Computed values

At the r2SCAN+rVV10 level, Hg2CdS3 [Cc] shows a highest lattice vibrational frequency of 296 1/cm, an average phonon frequency ⟨ω⟩ of 157 1/cm, a Debye temperature from the mean lattice vibrational frequency of 300 K, a maximum phonon gap width Δω_max of 69 1/cm, a zero-point vibrational energy (ZPVE) of 29.1 meV atom⁻¹ and a cv at 298 K of 0.230 kJ/(kg K). At the DFT (r2SCAN) level, the (1 3 0) surface plane of orthorhombic Ti3WIr2 [No. 65] (terminated by Ti (out of 3 Ti) over WIr2) shows a work function φ of 3.65 eV. According to DFT (r2SCAN), rhombohedral Ca2In17 [No. 166] has a number of electrons in occupied 5s states per In atom of 1.2, a normalized first moment of the occupied In 5s projected density of states about EF of -5.16 eV, a number of electrons in occupied 5p states per In atom of 2.0 and a normalized first moment of the occupied In 5p projected density of states about EF of -3.15 eV. According to PET-OMat (a learned potential that was trained on PBE), at its own relaxed structure and not DFT's, L21 Ni2TiGa has a ΔEf of -0.53 eV/atom. Experimentally, it has a formation enthalpy of -170 kJ/mol (by high-temperature direct reaction calorimetry). At the r2SCAN+U level, Ga2V3O8 [C2/c] shows an E_hull of 27 meV atom⁻¹ and a calculated density of 4.98 g/cm³. At the hybrid DFT (HSE06) level, rhombohedral LiGaMn2O6 [No. 146] (ferromagnetic (0001) sheets with alternating magnetization) shows a calculated smallest valence-to-conduction band gap at the same k-point of 2.970 eV and a highest spin magnetic moment among all atomic sites of 2.908 Bohr magnetons. According to DFT-PBEsol, cubic CrMn2Fe [No. 225] (remark: doubtful) has a ΔEf of 0.03 eV/atom. According to DFT (r2SCAN), Ca2Pt6SiB [R-3m] has a mean atoms-in-molecules (AIM) charge on Ca of 1.46 e, a mean atoms-in-molecules (AIM) charge on Pt of -0.72 e, a mean atoms-in-molecules (AIM) charge on Si of 1.10 e and a mean atoms-in-molecules (AIM) charge on B of 0.28 e. At the DFT (r2SCAN) level, orthorhombic perovskite NdScO3 (calculated at 600 K) shows a κ_lat (a axis) of 2.6 W/m·K, a lattice thermal conductivity along the b axis of 2.6 W/m·K and a lattice thermal conductivity along the c axis of 2.9 W/m·K. According to r2SCAN+rVV10 with HSE06 band edges, interstitial F in orthorhombic PNF2 [No. 36] has a 0–0 transition energy for electron capture starting from charge state 0 of 4.33 eV, a Franck-Condon shift dFC for capture of an electron by a center of charge 0 of 1.36 eV, an average phonon energy for electron capture in charge state 0 of 102 meV, a lower bound on the Huang–Rhys factor S for electron capture in charge state 0 of 13.3, a classical CC-diagram barrier to nonradiative electron trapping by a defect of charge 0 of 1.63 eV and a PL band maximum ħω_max for radiative capture of a CBM electron in charge state 0 of 2.98 eV. At the DFT (r2SCAN) level, orthorhombic KSr(BH4)3 [No. 33] shows a Fröhlich coupling constant α for electrons of 8.54, a hole–LO-phonon Fröhlich coupling αh of 11.2 and an average energy of the polar longitudinal-optic modes of 32 meV. According to r2SCAN+rVV10, monoclinic K2Pd2UTe4 [No. 12] has a magnetic moment of 0.03 μB/atom. According to DFT (r2SCAN), tetragonal Hf5FePd14 [No. 83] has a largest local moment of 2.27 Bohr magnetons, a magnetization of 0.00 T, a magnitude of the spin polarisation P at the Fermi energy of 0.00 % and an energy gain of the FM state over the most stable alternative spin configuration of -41 meV per magnetic atom. At the r2SCAN with HSE06 band edges level, interstitial Sr in monoclinic Sr2SiO4 (remark: further charges may be stable) shows a ZPL energy for hole capture by the +1 charge state of 5.23 eV, a relaxation energy E_rel (hole capture, initial charge +1) of 1.35 eV, a mean phonon energy Eph for capture of a hole by the +1 charge state of 38 meV, a classical barrier ΔEb for non-radiative hole capture in the +1 charge state of 2.78 eV, a peak photon energy emitted if hole capture by the +1 charge state is radiative of 3.88 eV and a luminescence band width at 300 K for capture of a hole by the defect with charge +1 of 0.68 eV. At the DFT (r2SCAN) level, trigonal Y3Ag2Au [No. 164] shows an average Bader volume per Y atom of 16.6 Å³, an average Bader volume per Ag atom of 28.9 Å³ and an average Bader volume per Au atom of 33.4 Å³. According to HSE06+D3(BJ), trigonal HfZr2S4Se2 [No. 164] has a CBM effective mass of 0.54 mₑ. According to r2SCAN+rVV10, orthorhombic SnTe [No. 62] has a Sn a-axis RMS displacement at 298 K of 0.150 angstrom, a b-axis RMS displacement of Sn at 298 K of 0.140 angstrom, a square root of the c-axis mean-square displacement (MSD) of Sn at 298 K of 0.147 angstrom, a Te a-axis RMS displacement at 298 K of 0.136 angstrom, a b-axis RMS displacement of Te at 298 K of 0.122 angstrom and a square root of the c-axis mean-square displacement (MSD) of Te at 298 K of 0.131 angstrom. At the r2SCAN+D3(BJ)-ATM level, chalcopyrite MgSiAs2 [I-42d] (at 0.5 GPa) shows a static k value of 10.7. At the DFT (r2SCAN) level, hexagonal Rh2Al5 [No. 194] (calculated at 600 K) shows a median mean free path of heat-carrying phonons of 21 nm, a median heat-carrier speed of 3.5 km/s and a τ_median of heat-conducting phonons of 4.3 ps. At the DFT (r2SCAN) level, monoclinic Hf9Ta7N24 [No. 5] shows a calculated density of 10.91 g/cm³, a cohesive energy of the solid of 7.27 eV/atom and a D(EF) of 0.23 per eV per atom. According to DFT (r2SCAN), orthorhombic CaSc5In6 [No. 71] has a ΔEf of -0.50 eV/atom. At the r2SCAN+rVV10 with the gap of HSE06, with independent particles level, Li2B2S5 [C2/c] shows an extinction coefficient k of the film at 193 nm of 0.97 and a n_film(193 nm) of 3.06. According to DFT (r2SCAN), monoclinic CaRhO3 [No. 11] has a D(EF) of 0.20 per eV per atom. At the optB88-vdW level, the (010) surface of LiSeAsS [Cm] (10.6 Å film) shows a calculated smallest valence-to-conduction band gap at the same k-point of 1.100 eV.